According to DFT (r2SCAN), K3GaF6 (Fm-3m) has a computed VBM–CBM gap of 6.97 eV.
According to DFT (r2SCAN), Cu3La2CaSi3(0001) surface (P-6m2) has a workfunction of 1.78 eV.
Experiment gives ZnS (P63mc) a volume of 19.81 Å³/atom (diffraction). According to vdW-DF-cx, wurtzite ZnS (P63mc) has a V/N of 19.5 Å³ per atom.
According to r2SCAN+rVV10, Mn2Ca2SbAs3 (Imm2) has a computed min. direct gap of 0.28 eV.
According to DFT (r2SCAN), GaPdLi2 (F-43m) has a computed VBM–CBM gap of 0.00 eV.
Experiment gives NiTeSe (kitkaite, hexagonal, P-3m1) a density of 7.19 g/cm³. At the DFT (r2SCAN) level, NiTeSe (P3m1) shows a theoretical density of 7.07 g/cc, an energy relative to competing phases of 8 meV/atom, an atomization energy per atom of 3.42 eV atom⁻¹ and a density of states at the Fermi level of 0.41 per eV per atom.
At the DFT (r2SCAN) level, VCuLi2O4 (Pmn21) shows an E_form of -2.15 eV atom⁻¹.
According to r2SCANh, Ra2AcNbO6 (I4/m) has a computed min. direct gap of 4.46 eV, a theoretical density of 8.36 g/cc and an energy relative to competing phases of 0 meV/atom.
At the DFT (r2SCAN) level, Li2CaMgBi2 (P-4m2) shows a V/N of 28.7 Å³ per atom.
At the DFT (r2SCAN) level, MgCaBaTe3 (Cmcm) shows an E_form of -1.67 eV atom⁻¹.
At the r2SCAN, of the electrons alone, at long wavelengths level, LiPbCl3 (R3c) shows a birefringence Δn of 0.037 and a refractive index of 1.951.
At the r2SCAN+U level, CrBa2F6 (I4/mmm) shows a V/N of 15.5 Å³ per atom.